DFT results

Formula  Space group  Case  observed  Theory  Volume [Å³/atom]
Rb2FeF5  Pnma  -  volume = 16.48 Å³/atom (diffraction)  r²SCAN+U  16.4
BaHf2As2  I4/mmm  -  -  PET-MAD-S 1.6 (machine-learned potential)  25.5
NaLiMgTe2  P3m1  -  -  PBEsol+D3(BJ)  25.8
LaRhS3  Pnma  -  -  r²SCAN  19.6
ε-Au3In  -  -1% uniaxial strain parallel to [001]  unstrained Au3In (Pmmn): volume = 17.98 Å³/atom (diffraction)  r²SCAN  18.4
WCl3Br  C2/m  at 1.5 GPa  -  MACE-MPA-0+D3(BJ) (machine-learned potential)  22.4
C14 Laves phase TaCo2  -  +1.2% isotropic strain within the (10-10) plane  unstrained TaCo2 (Fd-3m): volume = 12.59 Å³/atom (diffraction)  GGA-PBEsol  12.4
CrSe  P63/mmc  -  volume = 17.69 Å³/atom (diffraction)  GGA-PBEsol  16.9